| crystal | space group | system | functional | theoretical direct gap E_g,dir [eV] | experiment |
|---|---|---|---|---|---|
| Sn₂SO₅ | P-42₁c, No. 114 | - | HSE06 | 4.613 | - |
| Ba4Bi2O | I4mm | - | Hartree-Fock | 5.921 | - |
| CdZnSe2 | R3m | -2% biaxial strain in the (0001) plane | PBEsol | 0.554 | unstrained CdZnSe2 (alloy, F-43m): band gap 2.1 eV (experimental value quoted from Adachi's 2009 compilation) |
| CaYCuS₃ | C2/m, No. 12 | - | SG4 | 0.460 | - |
| ordered WS₀.₇₅Se₁.₂₅ | Pm, No. 6 | +1.6% biaxial strain in the (001) plane, other dimensions held | HSE06@PBE | 1.694 | - |
| ordered Rb₀.₅Li₀.₅Cl | P4/nmm, No. 129 | +2.4% uniaxial strain along [001] | LDA | 4.712 | - |
| C₁₀H₁₈ | P2₁/c, No. 14 | at 0.5 GPa | DD-r2SCANH | 9.640 | - |
| TaGaSeCl₄ | C2, No. 5 | -3% uniaxial strain along [100] | HSE06 | 2.638 | - |